Calculated properties

According to r2SCAN+rVV10 shifted to the HSE06 gap, C14H12CdN8S2 (C2/c) has an E$_{onset}$ (direct absorption, α = 1/μm) of 4.69 eV, a theoretical absorption edge offset above E$_{g}$ of 0.06 eV, an E$_{onset}$ (direct absorption, α = 10/μm) of 5.37 eV, an absorption coefficient at 589 nm from direct transitions of 0.00 per μm and a photovoltaic efficiency limit of a 0.5 μm film from direct optical transitions of 0.0 %.
According to r2SCAN+rVV10, the (0001) surface of MoSeS (P-3m1) (terminated by Se over Mo) has a γ$_{surf}$ of 0.18 J/m2.
At the r2SCAN+rVV10 with HSE06 band edges level, silicon carbide (110) [F-43m] covered by potassium fluoride (100) [Fm-3m] shows a valence-band edge of KF above that of SiC of -4.07 eV and a conduction-band edge of KF above that of SiC of 2.11 eV.
According to rev-vdW-DF2, α-cristobalite SiO2 (P41212) (remark: without LO-TO splitting) has a highest optical phonon frequency at Γ of 1125 1/cm. Experimentally, it has a highest zone-centre phonon of 1196 cm⁻¹ (powder, infrared spectroscopy).
At the r²SCAN level, BaH$_{2}$TeO$_{2}$F$_{4}$ (Pmn2$_{1}$) shows a ratio of bulk to shear moduli (K/G) of 2.36, a longitudinal sound velocity of 3.63 km/s, a shear sound velocity of 1.89 km/s, a mean sound speed of 2.11 km/s, a Debye temperature T$_{D}$ of 263 K and a κ$_{L}$,min of 0.72 W/(m·K).
According to r2SCAN+rVV10, NaTlAu2Te2 (P-3m1) has a volume-normalised absorption cross-section of a small spherical particle in water over 400–700 nm of 7.7 μm²/μm³ and a volume-normalised absorption cross-section of a small spherical particle in water over 700–1350 nm of 3.3 μm²/μm³.
At the r²SCAN level, Hf5ZnSb3 (P63/mcm) shows an axial strain ε$_{a}$ (%) at a volume strain of 1% of 0.34 and a Δc/c (%) per 1% ΔV/V of 0.31.
According to r2SCAN+rVV10, the manganese vanadium telluride Mn$_{2}$V$_{3}$Te$_{8}$ (C2/m) has an EFG tensor eigenvalue V$_{zz}$ for Mn of -0.54 ×10²¹ V/m², a Mn quadrupolar asymmetry parameter η$_{Q}$ of 0.02, a Mn NQCC (absolute value) of 4.33 MHz and a max. NQR freq. (Mn) of 1.30 MHz.